First-principles data

Calculations on AuLa4O4I3 (Amm2) with HSE06 yield a computed band gap of 3.2 eV.
With AM05, we obtain for Co2Au2GaSb (P-6m2) a computed band gap of 0.0 eV.
With r²SCAN, we obtain for NiCoMg2Ge2 (Ibam) a computed band gap of 0.0 eV.
Calculations on PdAs2O6 (P-31m) with HSE06 yield a computed band gap of 3.5 eV.
With r²SCAN+rVV10, we obtain for Rb3CsSe2 (Pmc21) a computed band gap of 2.4 eV.
With r²SCAN-L, we obtain for Sn2TaS4Se2 (P3m1) a computed band gap of 0.0 eV.
With HSE06, we obtain for BiLiSe2 (Fd-3m) a computed band gap of 2.1 eV.
With GW (G0W0@r²SCAN), we obtain for AlSe (P63mc) a computed band gap of 2.2 eV.
With PBEsol, we obtain for Ga2Nb3TaB2 (Cm) a computed band gap of 0.0 eV.
With DD-RSH-CAM, we obtain for In3Al2PSb4 (Cm) (+4.5% shear strain between [010] and [001]) a computed band gap of 0.7 eV.
Calculations on Mo2WS2Se2Te2 (P3m1) with HSE06 yield a computed band gap of 0.0 eV.
With PBEsol, we obtain for SrMgAg2Al2 (C2/m) a computed band gap of 0.0 eV.
With HSE06, we obtain for BiMnGaO5 (Pbam) a computed band gap of 2.2 eV.
Calculations on AgYMg2 (F-43m) with MS2 yield a computed band gap of 0.0 eV.
With mBEEF, we obtain for a (110)-oriented Cu2Y3 surface (Cmmm) (8.5 Å thick film) a computed band gap of 0.0 eV.
With PBEsol, we obtain for a (010)-oriented TiZrO4 surface (P2/c) (5.1 Å thick film) a computed band gap of 3.7 eV. Measurements on bulk TiZrO4 (alloy, Pbcn) find a band gap of 3.65 eV (diffuse reflectance at room temperature).